Q: What does rVV10 give for orthorhombic SiS₂ in No. 72?
A: The V/N is 24.2 Å³/atom.
When it is measured, the volume is 24.96 Å³/atom (diffraction).

Q: What does r2SCAN+rVV10 shifted to the HSE06 gap give for C₂₀H₁₂B₂Br₂ in No. 14?
A: The RI at 589 nm (vibration direction 21° from a) is 1.85, the refractive index n along [010] at λ = 589 nm is 2.37 and the n (λ = 589 nm, E at 24° to c) is 2.78.

Q: What does r2SCAN+rVV10 give for Pb₃Cu₂I₈ in No. 12?
A: The mean net atomic charge of Pb from Bader analysis is 0.98 e, the mean net atomic charge of Cu from Bader analysis is 0.36 e and the mean net atomic charge of I from Bader analysis is -0.46 e.

Task: estimate the r²SCAN result for Sr2AlNbO6 in Fm-3m (remark: without LO-TO splitting).
Answer: highest phonon wavenumber at q = 0 (without LO–TO splitting) 848 cm-1

Q: What does r2SCAN+U give for PbNi2F6 in P-31m?
A: The magnetic moment per atom is 0.00 μB per atom.

Task: estimate the r2SCAN+rVV10 result for TlDyTe₂ in No. 166 (remark: without LO-TO splitting).
Answer: highest phonon wavenumber at q = 0 (without LO–TO splitting) 143 cm-1

Q: What does r2SCAN shifted to the HSE06 gap give for V2Fe3Ge2 in R3m?
A: The computed offset of the absorption onset above the band gap is 0.33 eV, the photon energy at which the direct absorption coefficient reaches 10 μm⁻¹ is 1.77 eV, the direct contribution to the absorption coefficient at 589 nm is 59 per μm and the ideal solar cell efficiency η (thickness L = 0.5 μm, direct absorption) is 23.0 %.

Q: What does r²SCAN give for Sr₃Cu₂In₇ in No. 166?
A: The Cu–In nearest-neighbor distance is 2.70 Å, the shortest In–In bond length is 3.03 Å, the Sr–Cu nearest-neighbor distance is 3.57 Å and the Sr–In nearest-neighbor distance is 3.62 Å.

Q: What does r2SCAN+rVV10 give for Ba₂IrSbN in No. 123?
A: The ⟨V_Bader⟩(Ba) is 26.4 Å^3, the ⟨V_Bader⟩(Ir) is 28.0 Å^3, the ⟨V_Bader⟩(Sb) is 42.3 Å^3 and the ⟨V_Bader⟩(N) is 13.3 Å^3.

Q: What does r²SCAN give for SnB₄O₇ in No. 31?
A: The Sn 5s electron count per atom (filled states) is 1.8, the occupied Sn 5s band center relative to the valence band maximum is -3.52 eV, the Sn 5p electron count per atom (filled states) is 0.9, the occupied Sn 5p band center relative to the valence band maximum is -4.02 eV, the B 2p electron count per atom (filled states) is 1.1 and the occupied B 2p band center relative to the valence band maximum is -7.37 eV.

Task: estimate the r²SCAN result for Li₂ScInS₄ in No. 10.
Answer: Vzz at the Sc nucleus 0.55 ×10²¹ V/m², ηQ(Sc) 0.14, absolute value of eQV_zz/h at the scandium nucleus 2.91 MHz, Sc NQR frequency ν_NQR (highest line) 0.623 MHz, Vzz at the In nucleus 2.37 ×10²¹ V/m² and ηQ(In) 0.22

Q: What does r2SCAN+rVV10 give for SnAsI₅ in No. 2?
A: The mean net atomic charge of Sn from Bader analysis is 0.96 e, the mean net atomic charge of As from Bader analysis is 0.60 e and the mean net atomic charge of I from Bader analysis is -0.31 e.